* Fr₃MnO₄ (space group Imm2): r²SCAN+U+rVV10 Bader partial charge averaged over Fr sites 0.86 e, Bader partial charge averaged over Mn sites 1.94 e, Bader partial charge averaged over O sites -1.13 e
* Ba₃Ag₄Zn₂ (space group C2/m): r²SCAN bulk modulus B 35 GPa
* ZrCrP (space group Pnma): r²SCAN second-order elastic constant C44 119 GPa, second-order elastic constant C55 107 GPa, second-order elastic constant C66 131 GPa
* KNbPdTe3 (space group P21/m), (001) surface, ending in Te over Te and Nb: r²SCAN+rVV10 mean tensile surface stress (τ11 + τ22)/2 0.8 N/m
* CuGaAl4Se8 (space group P-42m): r²SCAN atomic volume 23.8 Å^3/atom
* HfAgSi (space group P-6m2): r²SCAN principal component of the electric field gradient at the hafnium site -19.6 ×10²¹ V/m², asymmetry parameter η of the Hf EFG tensor 0.00, magnitude of the Hf quadrupole coupling constant 1598 MHz, maximum hafnium nuclear quadrupole resonance (NQR) frequency 342 MHz, principal component of the electric field gradient at the silver site 0.07 ×10²¹ V/m², asymmetry parameter η of the Ag EFG tensor 0.00
* Fe₆SnSi (space group P4/mmm), (001) face, terminated by 2 Fe, with FeSi beneath and, on the other side, FeSn-terminated, with 2 Fe beneath: r²SCAN average surface energy 1.58 J/m2, directionally averaged mean tensile surface stress f 1.5 N/m
* Sr₃InP₃ (space group Pnma): r²SCAN + spin-orbit coupling (remark: The undoped crystal's own electrons and holes change the coefficient by 10 μV/K or more up to 10¹⁸ per cm³ at 900 K, and the second set's often at heavier doping and lower temperature too. Those values hang on the gap, and on giving electrons and holes the same relaxation time. r2SCAN usually makes a gap too narrow. HSE06 gives these bands a gap of 1.42 eV) thermopower S (undoped, a direction, 600 K) -567 μV/K, thermopower S (undoped, a direction, 900 K) -467 μV/K, Seebeck coefficient along b at zero doping and T = 600 K -567 μV/K, Seebeck coefficient along b at zero doping and T = 900 K -492 μV/K, thermoelectric power of the undoped crystal parallel to the c axis at 600 K 311 μV/K
* Pd₈AgZn₂ (space group C2/m): r²SCAN principal component of the electric field gradient at the silver site 0.66 ×10²¹ V/m², asymmetry parameter η of the Ag EFG tensor 0.40, principal component of the electric field gradient at the zinc site -1.38 ×10²¹ V/m², asymmetry parameter η of the Zn EFG tensor 0.63, magnitude of the Zn quadrupole coupling constant 4.06 MHz, maximum zinc nuclear quadrupole resonance (NQR) frequency 1.14 MHz
* Lu15ScO24 (space group C2): r²SCAN (remark: signs depend on the cell's orientation) 12 component of the linear electro-optic tensor r 0.04 pm/V, 52 component of the linear electro-optic tensor r -0.04 pm/V
* V2MoO8 (space group Cmm2), electrons: HSE06 + spin-orbit coupling (S²σ/τ)_max at T = 300 K 8.3 ×10¹⁰ W/(m K² s), (S²σ/τ)_max at T = 600 K 22 ×10¹⁰ W/(m K² s), (S²σ/τ)_max at T = 900 K 31 ×10¹⁰ W/(m K² s)
* La₃AgGeS₇ (space group P6₃): r²SCAN clamped-ion dielectric permittivity ε(∞) 6.70, ionic dielectric constant 8.78, refractive index (RI) 2.59, optical anisotropy Δn 0.007, reflectance in the transparent region below the gap 0.196, clamped-ion polarisability 43.9 Å³ per formula unit
* double perovskite NaBa₂ReO₆, electrons as charge carriers: r²SCAN + spin-orbit coupling S at carrier concentration 1e+18 cm⁻³ and T = 300 K -608 μV/K, S at carrier concentration 1e+19 cm⁻³ and T = 300 K -410 μV/K, S at carrier concentration 1e+20 cm⁻³ and T = 300 K -219 μV/K, S at carrier concentration 1e+21 cm⁻³ and T = 300 K -73 μV/K
* SrCaSn₄O₁₀ (space group P1): HSE06 calculated Eg^dir 3.517 eV
* Ta3C (space group Pmmn): r²SCAN atomic volume 15.1 Å^3/atom
* Ni₅P₂ (space group Ibam): r²SCAN unscreened plasma frequency 3.41 eV, root-mean-square Fermi velocity 2.94 ×10⁵ m/s, resistivity–mean free path product (ρλ) 13.7 ×10⁻¹⁶ Ω m², plasma frequency along the direction where it is lowest 2.94 eV, max. plasma freq. 3.96 eV, product of resistivity and electron mean free path along the most favourable axis 10.7 ×10⁻¹⁶ Ω m²
* CsRbNbI₆ (space group C2): r²SCAN+rVV10 local magnetic moment on Nb 0.79 μ_B
* RuNi₃Al₄ (space group P4/mmm): GGA-PBEsol atomic volume 12.1 Å^3/atom
* LiMg₁₄GaS₁₆ (space group I4/mmm): HSE06 calculated energy gap including spin-orbit interaction 2.69 eV, density 2.77 g cm⁻³, E_hull (compound itself excluded from the hull) 30 meV atom⁻¹
* MnAu₇ (space group I4/mmm): GGA-PBEsol density 17.74 g cm⁻³, mean nearest-neighbour distance 2.870 Å, cell parameter a 5.760 Å, lattice parameter c 8.090 Å, mean Au-site bond distance (CN = 12) 2.873 Å
* monoclinic zirconium oxide (space group P2₁/c), defect pair of a germanium-for-zirconium substitution and an yttrium-for-zirconium substitution: HSE06 total magnetic moment in charge state 0 1 μ_B, total magnetic moment in charge state -1 0 μ_B, total magnetic moment in charge state -3 0 μ_B
* Ca2PtGe3 (space group P6/mmm): r²SCAN perceptual lightness L* 73, a* -6, b* value 0.00, CIELAB chroma 6
* Mo₇Tc (space group Im-3m): r²SCAN formation energy per atom 0.02 eV atom⁻¹
* Heusler YPd₂Pb: r²SCAN atomic volume 20.0 Å^3/atom [measured: volume = 19.46 Å³/atom (diffraction)]
* Mg2TeO5 (space group C2/c), electrons: HSE06 + spin-orbit coupling S at carrier concentration 1e+18 cm⁻³ and T = 300 K -392 μV/K, S at carrier concentration 1e+19 cm⁻³ and T = 300 K -202 μV/K, S at carrier concentration 1e+20 cm⁻³ and T = 300 K -63 μV/K
* Sc5Rh4Ag (space group P4/mmm): r²SCAN Bader partial charge averaged over Sc sites 1.57 e, Bader partial charge averaged over Rh sites -1.66 e, Bader partial charge averaged over Ag sites -1.20 e
* Ag₂HgSiSe₄ (space group I-42m): r²SCAN + spin-orbit coupling (remark: The undoped crystal's own electrons and holes change the coefficient by 10 μV/K or more up to 10¹⁹ per cm³ at 600 K and up to 10²⁰ at 900 K, and the second set's often at heavier doping and lower temperature too. Those values, of which some even have their sign reversed, hang on the gap, and on giving electrons and holes the same relaxation time. r2SCAN usually makes a gap too narrow. HSE06 gives these bands a gap of 0.94 eV) intrinsic S at 300 K -422 μV/K, intrinsic S at 600 K -200 μV/K, intrinsic S at 900 K -141 μV/K
* Ni3Ga (space group Pm-3m), (100) surface, ending in NiGa over 2 Ni: r²SCAN work function 4.59 eV
* C₃H₁₅Cl₃MnNO₃P (space group P2₁): r²SCAN+rVV10 K/G 1.88, longitudinal sound velocity 4.39 km/s, transverse elastic wave velocity vt 2.45 km/s, average speed of sound 2.72 km/s, TD 374 K, κph,min 1.1 W/mK
* PtInF6 (space group C2/m), Zn substituting for In, 1 in 4: HSE06+D3(BJ) (remark: doubtful: the cell isn't fully relaxed) DOS within ~0.4 eV of EF 0.171 states/eV per atom
* FrNiCoF₆ (space group Imma): r²SCAN+U magnetization 0.17 T
* Ca₄Al₃Ge (space group Pmm2): r²SCAN principal component of the electric field gradient at the germanium site -2.76 ×10²¹ V/m², asymmetry parameter η of the Ge EFG tensor 0.86, magnitude of the Ge quadrupole coupling constant 13.1 MHz, maximum germanium nuclear quadrupole resonance (NQR) frequency 2.04 MHz